DFT results

compound  space group  system  method  volume [Å³/atom]  expt.
Cu₂HgPbS₄  I-42m  biaxial ε_∥ = +2%, (001) plane  optB86b-vdW  22.6  -
Zr2MoAu  Fm-3m  -  MS2  18.8  -
LuWO4  P2/c  at 5 GPa  DFT-PBEsol  11.3  -
LiTlCl₂  Cmcm  biaxial ε_∥ = +3%, (010) plane  DFT (r2SCAN)  26.4  -
ZnHCl  P2₁/c  -  r2SCAN+rVV10  17.6  -
AlLa₃Y₂  P4/mmm  -  DFT-PBEsol  30.9  -
Hf2RhAl3  P63/mmc  -  DFT (r2SCAN)  16.7  -
Sc₁₂C₅O  C2/m  -  DFT (r2SCAN)  17.4  -
BiMo₂O₇  P2₁/m  -  r2SCAN+U+rVV10  13.6  -
Ir₃AgCu₂  P3m1  biaxial ε_∥ = -0.5%, (10-10) plane  MACE-MPA-0 (machine-learned potential)  14.2  -
MgHgZnSe₃  P3m1  biaxial ε_∥ = -1%, (11-20) plane  DFT (r2SCAN)  25.8  -
PbErCuSe₃  Pnma  -  DFT (r2SCAN)  23.9  -
Sr₂Pt₄AgIn₃  P-4m2  -  DFT (r2SCAN)  22.4  -
quadruple perovskite LaCu₃Cr₄O₁₂  -  -  r2SCAN+U  9.8  -
cubic Dy₂O₃  -  -  DFT-PBE  15.2  volume = 15.01 Å³/atom (diffraction)
Sb3Al2P3As2  Imm2  -  DFT (r2SCAN)  26.1  -